tetragonal BaYFe₂O₅ in P4/mmm, tetragonal, (112) slab, Fe termination above 2 O, from the bulk band edges by HSE06 => E_vac − E_CBM 1.66 eV
monoclinic Cu₂MgSiTe₃S in Cm, monoclinic, (111̄) slab, half a layer of Mg termination above Te, from the bulk band edges by r2SCAN+rVV10 => E_vac − E_CBM 3.69 eV
MgBeZn2O4 in I-42m, (100) surface, 11.0 Å film by BEEF-vdW => E_vac − E_CBM 5.64 eV
ZnSn3O4, sheet by PBEsol (remark: doubtful) => E_vac − E_CBM 2.54 eV
orthorhombic SbO(AsO₄) in P2₁2₁2₁, orthorhombic, (011) slab, O termination above O, As and O, from the bulk band edges by HSE06 => E_vac − E_CBM 5.81 eV
CaZn2As2 in P-3m1, (10-11) surface, ending in Zn over As, from the bulk band edges by r2SCAN => E_vac − E_CBM 3.05 eV
monoclinic Mg₂Cr₂O₇ in C2/m, monoclinic, (110) slab, 9.9 Å film by LDA => E_vac − E_CBM 4.66 eV
open-framework Si (Si24), (001) slab, Si termination above Si and Si, from the bulk band edges by r2SCAN => E_vac − E_CBM 4.06 eV; vs measured: Si (cubic, Fd-3m): surface electron affinity = 4.01 eV
trigonal BaMg₂Bi₂ in P3̄m1, trigonal, (0001) slab, Mg termination above Bi, from the bulk band edges by HSE06 => E_vac − E_CBM 2.92 eV
tetragonal Ag₂CdSiTe₄ in I4̄2m, tetragonal, (112) slab, Te termination above Ag₂CdSi, from the bulk band edges by r2SCAN+rVV10 => E_vac − E_CBM 5.17 eV
orthorhombic SrSnO3 in Pnma, (001) surface, 8.6 Å film by PBEsol => E_vac − E_CBM 4.64 eV
orthorhombic Sr₂Fe₃O₃Se₂ in Pbam, orthorhombic, (110) slab, Fe termination above O, from the bulk band edges by r2SCAN => E_vac − E_CBM 3.49 eV
PbAt₂, nanosheet, two layers, parallel, At over a deeper At by r2SCAN+rVV10 => E_vac − E_CBM 3.83 eV
monoclinic Ca₂AlNbO₆ in P2₁/c, monoclinic, (010) slab, 5.4 Å film by PBEsol => E_vac − E_CBM 1.83 eV
tetragonal Mg₂ZnN₂ in I4/mmm, tetragonal, (001) slab, Mg termination above N, from the bulk band edges by HSE06 => E_vac − E_CBM 2.14 eV
BaRhO6I in P312, (11-20) surface, 5.2 Å film by LDA => E_vac − E_CBM 4.88 eV
Ba3Y2WO9 in P-3m1, (10-10) surface, ending in half a plane of O over BaY, from the bulk band edges by HSE06 => E_vac − E_CBM 2.73 eV
tetragonal Hf₃Ni₄Sb₄ in I4̄2m, tetragonal, (101) slab, Sb termination above Ni, from the bulk band edges by HSE06 => E_vac − E_CBM 4.05 eV
triclinic NbReS₄ in P1̄, triclinic, nanosheet, 1 layer by rVV10 => E_vac − E_CBM 5.89 eV
triclinic Co₂B₂O₅ in P1̄, triclinic, (011̄) slab, O termination above Co, from the bulk band edges by r2SCAN+U => E_vac − E_CBM 3.08 eV
orthorhombic AgPdGaO₄ in Imma, orthorhombic, (110) slab, half a layer of Ag termination above 2 O, from the bulk band edges by HSE06 => E_vac − E_CBM 4.93 eV
HgCd2Te2Se in Cmc21, (100) surface, ending in Te over Cd, from the bulk band edges by HSE06 => E_vac − E_CBM 4.59 eV
tetragonal Sc₂InN₃ in P4/nmm, tetragonal, (100) slab, 9.6 Å film by MS-B86bl => E_vac − E_CBM 3.23 eV
monoclinic Ba₂NdBiO₆ in C2/m, monoclinic, (111̄) slab, Ba₂O termination above O, from the bulk band edges by r2SCAN (remark: 4f levels left out) => E_vac − E_CBM 1.78 eV
YAB (YAl3(BO3)4) in R32, (10-11) surface, ending in O over O and Al, from the bulk band edges by r2SCAN => E_vac − E_CBM 1.92 eV
orthorhombic KCuS in Pnma, orthorhombic, (001) slab, 9.3 Å film by PBEsol+D3 => E_vac − E_CBM 2.05 eV
Ba2TiS4 in P21/m, (001) surface, ending in Ba over S, from the bulk band edges by HSE06 => E_vac − E_CBM 1.66 eV
tetragonal Ni₂W(CN)₈ in I4/mcm, tetragonal, (112) slab, C₂N₂ termination above Ni₂W₂, from the bulk band edges by HSE06 => E_vac − E_CBM 2.57 eV
hexagonal MoTe₂ in P6̄m2, hexagonal, nanosheet, 2 layers by rVV10 => E_vac − E_CBM 3.99 eV; vs measured: MoTe2 (P63/mmc): surface electron affinity = 4.14 eV (film, 5.6 nm, UPS valence edge combined with the Tauc gap)
phenacite-type Ge₃N₄, (101̄0) slab, 13.9 Å film by TM => E_vac − E_CBM 5.31 eV
Ba2HfSe4 in I4/mmm, (100) surface, 12.8 Å film by LDA => E_vac − E_CBM 3.99 eV
tetragonal CdHg₄SSe₄ in I4̄m2, tetragonal, (100) slab, 8.6 Å film by HISS => E_vac − E_CBM 4.50 eV